DFT results

Calculations on NbAlCo4 (F-43m) (SL with (m, n) = (1, 1)) with DFT (PBEsol) yield an average volume per atom of 11.7 Å³/atom.
Calculations on Al3Sn(BO3)4 (R32) with DFT (r2SCAN) yield an average volume per atom of 9.0 Å³/atom.
Calculations on Sc2GaN (P63/mmc) with DFT (PBEsol) yield an average volume per atom of 15.4 Å³/atom.
With DFT (r2SCAN), we obtain for C15 HfW2 (Fd-3m) an average volume per atom of 18.2 Å³/atom. In experiments on it, the volume is 18.16 Å³/atom (diffraction).
With DFT (r2SCAN), we obtain for MgHfBi (Fmmm) an average volume per atom of 24.1 Å³/atom.
Calculations on Zr3S (I-4) with DFT (r2SCAN) yield an average volume per atom of 19.5 Å³/atom.
Calculations on InGa3P3Sb (P3m1) (biaxial ε∥ = -0.8%, (11-20) plane) with r²SCAN+D3(BJ)-ATM+SOC yield an average volume per atom of 23.1 Å³/atom.
With DFT (r2SCAN), we obtain for Cd2(SeO3)F2 (Pnma) an average volume per atom of 15.0 Å³/atom. Measurements on it find a volume of 14.76 Å³/atom (153 K, diffraction).
Calculations on In (indium) (Im-3m) with HSE12s yield an average volume per atom of 27.0 Å³/atom. In the lab, In (I4/mmm) shows a volume of 26.02 Å³/atom (diffraction).
With DFT (r2SCAN), we obtain for Nb14Pd7Mo8Se8S32 (R3m) an average volume per atom of 18.7 Å³/atom.
Calculations on Ba3SrZn2W2O12 (R3m) with hybrid DFT (HSE06) yield an average volume per atom of 13.2 Å³/atom.
With rev-vdW-DF2, we obtain for ScInTe3 (Cmc21) an average volume per atom of 32.8 Å³/atom.
With DFT (r2SCAN), we obtain for corundum-type chromia an average volume per atom of 9.6 Å³/atom. Measurements on it find a volume of 9.62 Å³/atom (diffraction).
With PET-MAD-S 1.6 (machine-learned potential), we obtain for BaTiP2 (C2/m) an average volume per atom of 22.9 Å³/atom.
With hybrid DFT (HSE06), we obtain for SnHfO3 (R3m) an average volume per atom of 14.4 Å³/atom.
Calculations on Mg8IrBi2 (C2/m) with DFT (r2SCAN) yield an average volume per atom of 22.8 Å³/atom.
Calculations on BaGeP (Pmma) with r²SCAN+rVV10 yield an average volume per atom of 28.1 Å³/atom.
With PET-OMAD-S (machine-learned potential), we obtain for ZnInF6 (R-3) an average volume per atom of 13.7 Å³/atom.
With DFT (r2SCAN), we obtain for wurtzite-stannite copper cadmium germanium sulfide (Pmn21) (biaxial ε∥ = -0.5%, (010) plane) an average volume per atom of 19.7 Å³/atom. Experimentally, unstrained Cu2CdGeS4 (Pmn21) has a volume of 19.85 Å³/atom (diffraction).
With DFT (PBEsol), we obtain for ZrNiSi (P-62m) an average volume per atom of 14.6 Å³/atom.
Calculations on MnNbCo4 (Pmma) (SL with (m, n) = (2, 2)) with DFT (r2SCAN) yield an average volume per atom of 12.6 Å³/atom.
Calculations on SrPdAl (P4/nmm) with DFT (r2SCAN) yield an average volume per atom of 24.4 Å³/atom.
With r²SCAN+rVV10, we obtain for InSnCl3 (R-3) an average volume per atom of 30.3 Å³/atom.
Calculations on SrCuSb (P63/mmc) with DFT (r2SCAN) yield an average volume per atom of 26.1 Å³/atom.
Calculations on Y2CrNiSi2C (Cm) with DFT (r2SCAN) yield an average volume per atom of 15.9 Å³/atom.
Calculations on CrFeCoRu (I-4m2) (SL with (m, n) = (1, 1)) with MACE-MPA-0 (machine-learned potential) yield an average volume per atom of 11.8 Å³/atom.
With DFT (r2SCAN), we obtain for LiIn3Se4 (Pm-3m) an average volume per atom of 23.3 Å³/atom.
Calculations on Y2CuPd (Fm-3m) with PET-MAD-S 1.6 (machine-learned potential) yield an average volume per atom of 21.1 Å³/atom.
Calculations on RbCuS (P63/mmc) with DFT (PBEsol) yield an average volume per atom of 22.6 Å³/atom.
With DFT (r2SCAN), we obtain for Sr5LaV2O7N3 (P-1) an average volume per atom of 15.2 Å³/atom.
Calculations on Pt2Si3 (P-4c2) with DFT (PBEsol) yield an average volume per atom of 15.3 Å³/atom.
Calculations on Sn4AsSe3 (R-3m) with DFT (PBEsol) yield an average volume per atom of 25.4 Å³/atom.